{"compound": "Ca7Cl28Ge4", "space_group": "P-1", "system": "gap: G0W0", "method": "the Bethe-Salpeter equation (on r2SCAN's bands)", "binding energy of the lowest singlet exciton by the Bethe-Salpeter equation [eV]": 1.975, "height of the first bright exciton above the lowest singlet [meV]": 87, "separation of the lowest singlet from the first that isn't dark [meV]": 87, "total oscillator strength of the first bright exciton [per nm³]": 0.30, "best-polarised oscillator strength of the first bright exciton [per nm³]": 0.9, "height of the lowest singlet exciton above the lowest triplet [meV]": 865.0}
{"compound": "As2CoSrV", "space_group": "I-4m2", "method": "r2SCAN meta-GGA", "shear modulus [GPa]": 28.4, "Young's modulus [GPa]": 74.3, "Poisson ratio": 0.31, "density [g/cm³]": 5.76, "hydrostatic bulk modulus [GPa]": 64.7, "universal anisotropy index": 0.85}
{"compound": "L12 AlPt3", "system": "-2.4% (001) biaxial strain", "method": "MEAM (force field)", "energy relative to the unstrained cell [meV/atom]": 16.28, "mean in-plane stress, positive in tension [GPa]": -7.971}
{"compound": "NiS4Sc6", "space_group": "Cmcm", "method": "r2SCAN meta-GGA", "plasma frequency [eV]": 2.32, "rms Fermi velocity [×10⁵ m/s]": 2.87, "resistivity times mean free path [×10⁻¹⁶ Ω m²]": 28.8, "lowest plasma frequency [eV]": 2.01, "highest plasma frequency [eV]": 2.79, "resistivity times mean free path along best axis [×10⁻¹⁶ Ω m²]": 21.2}
{"compound": "Ba4I3In", "space_group": "Pm-3m", "method": "r2SCAN+rVV10", "volume [Å³/atom]": 43.0}
{"compound": "Ir2Sb3Sr3", "space_group": "Cmcm", "method": "r2SCAN+rVV10", "unscreened plasma energy of free electrons [eV]": 2.98, "least unscreened plasma energy over polarisations [eV]": 1.85, "lowest plasmon [eV]": 13.44, "sunlight absorbed by an opaque piece [%]": 54, "daylight through a 10 nm film [%]": 42, "width of hyperbolic range [eV]": 0.00}
{"compound": "Ba3O8V2", "space_group": "R-3m", "system": "-0.5% (0001) biaxial strain", "method": "r2SCAN meta-GGA", "lattice constant a [Å]": 5.761, "lattice constant c [Å]": 21.42, "density [g/cm³]": 5.194, "mean distance to the nearest neighbour [Å]": 1.929, "shortest distance from O to its first shell of neighbours [Å]": 1.699, "longest distance from O to its first shell of neighbours [Å]": 1.714, "lab value": "unstrained Ba3O8V2 (R-3m): a = 5.785, c = 21.317 Å (powder X-ray diffraction); unstrained Ba3O8V2 (hexagonal, R-3m): density 5.14 g/cm³ (298 K)"}
{"compound": "Ag2Ga2Mg5", "space_group": "C2/m", "method": "r2SCAN meta-GGA", "plasma frequency [eV]": 5.05, "rms Fermi velocity [×10⁵ m/s]": 8.39, "resistivity times mean free path [×10⁻¹⁶ Ω m²]": 17.3, "lowest plasma frequency [eV]": 4.67, "highest plasma frequency [eV]": 5.28, "resistivity times mean free path along best axis [×10⁻¹⁶ Ω m²]": 15.4}
{"compound": "cubic AlAs", "system": "Si dopant on an Al site next to an Al monovacancy", "method": "HSE06 hybrid DFT", "remark": "Si_Al–v_Al can rearrange into a lower defect", "transition level above valence band (+1/0) [eV]": 0.31, "transition level below conduction band (+1/0) [eV]": 1.78, "transition level above valence band (0/-1) [eV]": 0.78, "transition level below conduction band (0/-1) [eV]": 1.31, "transition level above valence band (-1/-2) [eV]": 1.10, "transition level below conduction band (-1/-2) [eV]": 0.99}
{"compound": "F6FeSn", "space_group": "C2/m", "method": "r2SCAN+U", "mean Bader basin volume (Fe) [Å³]": 9.6, "mean Bader basin volume (Sn) [Å³]": 9.2, "mean Bader basin volume (F) [Å³]": 16.0}
{"compound": "Ga4La2PtRh3", "space_group": "P-4m2", "method": "r2SCAN meta-GGA", "plasma frequency [eV]": 4.03, "rms Fermi velocity [×10⁵ m/s]": 4.89, "resistivity times mean free path [×10⁻¹⁶ Ω m²]": 15.4, "lowest plasma frequency [eV]": 3.08, "highest plasma frequency [eV]": 4.43, "resistivity times mean free path along best axis [×10⁻¹⁶ Ω m²]": 12.5}
{"compound": "CaLaPd4", "space_group": "F-43m", "method": "r2SCAN meta-GGA", "formation energy [eV/atom]": -0.78}
{"compound": "CGe6Sn", "space_group": "P3m1", "system": "uniaxial [0001] strain of +0.75%", "method": "MACE-MPA-0 (machine-learned potential)", "lowest optical phonon at the zone centre (negative if imaginary) [cm⁻¹]": 37.90}
{"compound": "olivine-type GeInLiO4", "system": "CB electrons", "method": "r2SCAN+SOC", "highest power factor over relaxation time (600 K) [×10¹⁰ W/(m K² s)]": 6.7, "highest power factor over relaxation time (900 K) [×10¹⁰ W/(m K² s)]": 12}
{"compound": "CN2O2Sm2", "space_group": "P-3m1", "system": "N monovacancy, at the chemical potential limit most favorable to the defect", "method": "r2SCAN with HSE06 band edges", "remark": "further charges may be stable", "formation energy with Fermi level at valence band top (charge +1) [eV]": -1.57, "formation energy with Fermi level at valence band top (charge 0) [eV]": 2.48, "formation energy with Fermi level at valence band top (charge -1) [eV]": 7.05, "formation energy with Fermi level at valence band top (charge -2) [eV]": 11.79, "formation energy with Fermi level at valence band top (charge -3) [eV]": 16.66}
{"compound": "stannite CdCu2Se4Sn", "space_group": "I-42m", "system": "-1.2% (100) biaxial strain", "method": "DFT (PBEsol)", "lowest optical phonon at the zone centre (negative if imaginary) [cm⁻¹]": 42.49}
{"compound": "As2CaFe2", "space_group": "P-3m1", "method": "HSE06 hybrid DFT", "remark": "not the ground state; doubtful", "formation energy [eV/atom]": -0.59}
{"compound": "PdSbSm", "space_group": "P63/mmc", "method": "r2SCAN meta-GGA", "unscreened plasma energy of free electrons [eV]": 1.88, "least unscreened plasma energy over polarisations [eV]": 1.26, "lowest plasmon [eV]": 13.58, "sunlight absorbed by an opaque piece [%]": 51, "daylight through a 10 nm film [%]": 28, "width of hyperbolic range [eV]": 0.10}
{"compound": "CsPTeO5", "space_group": "P-1", "method": "r2SCAN meta-GGA", "electron density of states mass [m_e]": 3.5, "effective density of conduction states at 300 K [per cm³]": 1.6e+20, "distance to the next conduction band [eV]": 0.44, "hole mass [m_e]": 3.1, "hole density of states mass [m_e]": 5.3, "effective density of valence states at 300 K [per cm³]": 3e+20}
{"compound": "glassy silver-germanium-tellurium-selenium (17 at.% Ag, 47 at.% Ge, 31 at.% Te and 5 at.% Se)", "method": "r2SCAN+rVV10", "remark": "a learned potential made the glass", "density [g/cm³]": 6.07}
{"compound": "CuIn2AsS2", "space_group": "I-4m2", "system": "electrons", "method": "HSE06+SOC", "Seebeck coefficient at 300 K (doping 1e+18 per cm³) [μV/K]": -198, "Seebeck coefficient at 300 K (doping 1e+19 per cm³) [μV/K]": -63}
{"compound": "Zr2MoGa2", "space_group": "P4/mbm", "method": "r2SCAN meta-GGA", "interband ε2 (0.5 eV)": 40, "interband ε2 (0.75 eV)": 33, "interband ε2 (1 eV)": 23, "interband ε2 (1.25 eV)": 25, "interband ε2 (1.5 eV)": 15, "interband ε2 (2 eV)": 18}
{"compound": "Br6Cl2Ga2Mn", "space_group": "C2/m", "method": "r2SCAN+U+rVV10 shifted to the HSE06 gap", "refractive index at 589 nm (nearly perpendicular to the ab plane)": 1.86, "refractive index at 589 nm (along b)": 1.87, "refractive index at 589 nm (at 9° from a)": 1.93}
{"compound": "Sr2RhSn8", "space_group": "P4/mmm", "method": "r2SCAN meta-GGA", "remark": "metallic, and in good metals electrons carry most of the heat", "bulk over shear modulus": 1.85, "longitudinal sound speed [km/s]": 3.71, "transverse sound speed [km/s]": 2.08, "mean sound speed [km/s]": 2.31, "Debye temperature [K]": 232, "minimum lattice thermal conductivity [W/(m K)]": 0.50}